{"compound": "LiH3O2", "space_group": "C2/m", "method": "r2SCAN+D4", "hole mass (harmonic mean over directions) [m_e]": 3.341}
{"compound": "ZnMo₄GeC₂", "space_group": "P6̄m2", "method": "r²SCAN", "interband ε2 (0.5 eV)": 33, "interband ε2 (0.75 eV)": 38, "interband ε2 (1 eV)": 39, "interband ε2 (1.25 eV)": 35, "interband ε2 (1.5 eV)": 30, "interband ε2 (2 eV)": 21}
{"compound": "PtVSe4", "space_group": "Cm", "method": "r2SCAN+rVV10", "energy above hull [meV/atom]": 49, "cohesive energy [eV/atom]": 4.24, "density [g/cm³]": 7.22, "formation energy with spin-orbit coupling [eV/atom]": -0.596}
{"compound": "(1 0 0)-oriented B2 MgLa surface", "system": "La-terminated, with Mg beneath", "method": "r²SCAN", "work function [eV]": 2.5}
{"compound": "tetragonal AuCsBr₃ perovskite", "system": "based on the r²SCAN-rVV10 crystal structure", "method": "DD-r2SCANH", "calculated least direct gap [eV]": 0.72, "expt.": "band gap = 1.6 eV"}
{"compound": "BeCd₂O₃", "space_group": "Cmc2₁", "system": "beryllium vacancy (VBe)", "method": "r2SCAN with HSE06 band edges", "remark": "further charges may be stable", "transition level above valence band (+2/0) [eV]": 0.82, "transition level below conduction band (+2/0) [eV]": 1.33, "transition level above valence band (0/-2) [eV]": 1.58, "transition level below conduction band (0/-2) [eV]": 0.57}
{"compound": "Zn₃NiBa", "space_group": "Cmcm", "method": "r²SCAN", "unscreened plasma energy of free electrons [eV]": 3.60, "least unscreened plasma energy over polarisations [eV]": 2.93, "lowest plasmon [eV]": 10.66, "plasmonic quality −ε1/ε2 at 633 nm": 0.26, "sunlight absorbed by an opaque piece [%]": 39, "daylight through a 10 nm film [%]": 26}
{"compound": "diamond-cubic germanium", "system": "complex formed by silicon on a lattice site and interstitial fluorine (Si_Ge–Fᵢ)", "method": "HSE06", "remark": "shallow levels aren't counted", "highest stable charge [e]": 1, "lowest stable charge [e]": -1}
{"compound": "RhSbO₄", "space_group": "Cmmm", "method": "HSE06", "calculated band gap [eV]": 1.0}
{"compound": "C₆H₆Br₂Cl₂CuN₄", "space_group": "C2/c", "method": "r2SCAN+rVV10", "mean Bader basin volume (Cu) [Å³]": 13.6, "mean Bader basin volume (C) [Å³]": 9.5, "mean Bader basin volume (N) [Å³]": 13.1, "mean Bader basin volume (H) [Å³]": 5.3, "mean Bader basin volume (Br) [Å³]": 37.6, "mean Bader basin volume (Cl) [Å³]": 29.9}
{"compound": "monoclinic Nb₆C₅", "method": "r²SCAN", "lowest optical phonon at the zone centre (negative if imaginary) [cm⁻¹]": 159.5}
{"compound": "B2CS", "space_group": "I-42d", "system": "electrons", "method": "r2SCAN with spin–orbit coupling", "highest power factor over relaxation time (300 K) [×10¹⁰ W/(m K² s)]": 8.7, "highest power factor over relaxation time (600 K) [×10¹⁰ W/(m K² s)]": 25, "highest power factor over relaxation time (900 K) [×10¹⁰ W/(m K² s)]": 42}
{"compound": "AgCN₄H₄", "space_group": "P1̄", "method": "r2SCAN+rVV10", "elastic constant (C44) [GPa]": 7.3, "elastic constant (C55) [GPa]": 9.5, "elastic constant (C66) [GPa]": 16.9, "elastic constant (C14) [GPa]": -0.5, "elastic constant (C15) [GPa]": -5.9, "elastic constant (C16) [GPa]": 1.2}
{"compound": "Zn₂PbK₂Se₄", "space_group": "C2/m", "method": "r2SCAN+rVV10", "electron density of states mass [m_e]": 1.2, "effective density of conduction states at 300 K [per cm³]": 3.3e+19, "distance to the next conduction band [eV]": 0.04, "hole mass [m_e]": 0.84, "hole density of states mass [m_e]": 3.0, "effective density of valence states at 300 K [per cm³]": 1.3e+20}
{"compound": "In₃AuLa₃Ge₂", "space_group": "P6̄2m", "method": "r²SCAN", "interband ε2 (3 eV)": 17, "interband ε2 (5 eV)": 6.3}
{"compound": "AmCu2", "space_group": "P6/mmm", "method": "r²SCAN", "sizes of spin moments (with spin-orbit coupling, Am) [μB]": 6.15}
{"compound": "KIn4I5", "space_group": "I4/m", "method": "r2SCAN+rVV10", "field gradient Vzz (K) [×10²¹ V/m²]": -0.085, "field gradient's asymmetry (K)": 0.00, "quadrupole coupling size (K) [MHz]": 0.123, "highest NQR line (K) [MHz]": 0.062, "field gradient Vzz (In) [×10²¹ V/m²]": 0.54, "field gradient's asymmetry (In)": 0.29}
{"compound": "Zn₂Co₂ZrHf", "space_group": "Pm", "method": "GGA-PBEsol", "volume [Å³ per atom]": 15}
{"compound": "AlGa₂InS₆", "space_group": "C2/c", "method": "r²SCAN", "mean electron mass [electron masses]": 0.24}
{"compound": "B20 CoSi", "space_group": "P213", "system": "dilute Pd solute", "method": "r²SCAN", "remark": "it replaces Co; with a chemical potential of -0.71 eV for the replaced atom", "heat of solution from its element [eV]": -0.01}
{"compound": "Sr2Ca6PtAg", "space_group": "Fm-3m", "method": "r²SCAN", "reflectance (450 nm) [%]": 57, "reflectance (550 nm) [%]": 64, "reflectance (633 nm) [%]": 64, "reflectance (650 nm) [%]": 64}
{"compound": "Mg₂LiRbCl₆", "space_group": "C2/c", "method": "r2SCAN+rVV10", "energy of formation [eV per atom]": -2.1}
{"compound": "amorphous 44.9Al₂O₃-55.1SiO₂ (mol%)", "method": "r2SCAN+rVV10", "remark": "a learned potential made the glass", "harmonic heat capacity (500 K) [J/(g K)]": 0.997, "harmonic heat capacity (600 K) [J/(g K)]": 1.06}
{"compound": "Ca3LaAl8", "space_group": "P3m1", "method": "r²SCAN", "absorption of a small sphere in water (400 to 700 nm) [μm²/μm³]": 14, "absorption of a small sphere in water (700 to 1350 nm) [μm²/μm³]": 4.9}
{"compound": "InZn₂Pd₅Ca₂", "space_group": "P4/mbm", "method": "r²SCAN", "states at the Fermi level [per eV per atom]": 0.29}
{"compound": "Ga₃PdLi₃O₈", "space_group": "R3̄m", "method": "r²SCAN", "nearest neighbours (Pd–O) [Å]": 1.99, "nearest neighbours (Ga–O) [Å]": 2.00, "nearest neighbours (Li–O) [Å]": 2.16}
{"compound": "YAgAu3", "space_group": "P21/m", "method": "r²SCAN", "absorption of a small sphere in water (400 to 700 nm) [μm²/μm³]": 24, "absorption of a small sphere in water (700 to 1350 nm) [μm²/μm³]": 4.8}
{"compound": "MoO₃ (molybdenum trioxide)", "space_group": "Pna2₁", "system": "vanadium dopant on a molybdenum site", "method": "DD-RSH-CAM", "transition level above valence band (+3/+2) [eV]": 0.16, "transition level below conduction band (+3/+2) [eV]": 3.75}
{"compound": "CuMgCa", "space_group": "P6̄2m", "method": "r²SCAN", "states at the Fermi level per eV per atom of its element (Ca 3d)": 0.56, "states at the Fermi level per eV per atom of its element (Cu 3d)": 0.052}
{"compound": "RhMn", "space_group": "Cmmm", "method": "r²SCAN", "volume [Å³ per atom]": 14, "expt.": "RhMn (Pm-3m): volume = 14.10 Å³/atom (diffraction)"}
{"compound": "monoclinic double perovskite CrSr₂SbO₆", "space_group": "C2/m", "method": "r2SCAN+U", "field gradient Vzz (Sr) [×10²¹ V/m²]": -2.51, "field gradient's asymmetry (Sr)": 0.48, "quadrupole coupling size (Sr) [MHz]": 18.5, "highest NQR line (Sr) [MHz]": 3.03, "field gradient Vzz (Cr) [×10²¹ V/m²]": 0.175, "field gradient's asymmetry (Cr)": 0.95}
{"compound": "(0 1 1̄)-oriented Ta₃S₅ surface", "space_group": "P1", "system": "Ta-terminated, with 5 S beneath", "method": "r²SCAN", "work function [eV]": 3.9}